Calculations on Cu2CdHfSe2Te2 (space group #42) (+1% biaxial strain in the (001) plane) with DFT (r2SCAN) yield an average volume per atom of 27.2 Å³ per atom. With r²SCAN+rVV10, we obtain for C12H6Br2Cu2FeN8 (space group C2/c) an average volume per atom of 12.7 Å³ per atom. With MACE-MPA-0 (machine-learned potential), we obtain for Rb2Cs2OBr2 (space group #139) an average volume per atom of 41.5 Å³ per atom. In experiments on NaSrAs (P-62m), the volume is 27.04 Å³/atom (diffraction). Calculations on NaSrAs (space group #189) with DFT (r2SCAN) yield an average volume per atom of 27.1 Å³ per atom. With r²SCAN0, we obtain for magnesium zirconium trioxide (space group #161) an average volume per atom of 11.3 Å³ per atom. With DFT-PBEsol, we obtain for infinite-layer SrCuO2 (space group #123) an average volume per atom of 13.0 Å³ per atom. With DFT (LDA), we obtain for CdInGaSe2Te2 (space group C2) (at 1 GPa) an average volume per atom of 28.1 Å³ per atom. With DFT-PBEsol, we obtain for infinite-layer LaNiO2 (-3% biaxial strain in the (100) plane) an average volume per atom of 12.2 Å³ per atom. With DFT (r2SCAN), we obtain for YAsO3 (space group #11) an average volume per atom of 12.6 Å³ per atom. With DFT (r2SCAN), we obtain for Mg2Pt8As (space group #123) an average volume per atom of 15.6 Å³ per atom. Measurements on SrMgSnSe4 (Fdd2) find a volume of 28.47 Å³/atom (293 K, diffraction). With DFT-PBE, we obtain for SrMgSnSe4 (space group #43) an average volume per atom of 29.8 Å³ per atom. With DFT (r2SCAN), we obtain for Ni3Pd5 (space group #123) an average volume per atom of 13.5 Å³ per atom.